LuPS4 (P21/c, 24 atoms per cell, diffraction) | measured | volume of the unit cell 550.8 Å³, or 22.95 Å³ per atom
C8H10Br2Cl4N6O2Pd (P-1, Z = 1, 295 K, diffraction) | measured | volume of the unit cell 453.9 Å³, or 13.76 Å³ per atom
Zr4Fe4Si7 (I4/mmm, Z = 4, diffraction) | measured | volume of the unit cell 867.6 Å³, or 14.46 Å³ per atom
MnFe2O4 (spinel, Fd-3m, Z = 8) | measured | volume of the unit cell 617.8 Å³, or 11.03 Å³ per atom
GdV2Al20 (CeCr2Al20 type, Fd-3m, Z = 8) | measured | volume of the unit cell 3087 Å³, or 16.78 Å³ per atom
Mg2Ca (hexagonal, P63/mmc, Z = 4) | measured | volume of the unit cell 342 Å³, or 28.50 Å³ per atom
Ba3V2S4O3 (P63, 24 atoms per cell, 293 K, diffraction) | measured | volume of the unit cell 530.8 Å³, or 22.12 Å³ per atom
KFeF3 (cubic perovskite, Pm-3m, Z = 1) | measured | volume of the unit cell 69.99 Å³, or 14.00 Å³ per atom
Ag3AsO4 (H2_1, P-43n, Z = 2, 90 K, diffraction) | measured | volume of the unit cell 230.6 Å³, or 14.41 Å³ per atom
PrB6 (Pm-3m, 7 atoms per cell, polycrystal) | measured | volume of the unit cell 70.53 Å³, or 10.08 Å³ per atom
LaCrO3 (Pnma, Z = 4, diffraction) | measured | volume of the unit cell 235.4 Å³, or 11.77 Å³ per atom
Nb2Bi2PbO9 (Cmc21, 56 atoms per cell, diffraction) | measured | volume of the unit cell 771.8 Å³, or 13.78 Å³ per atom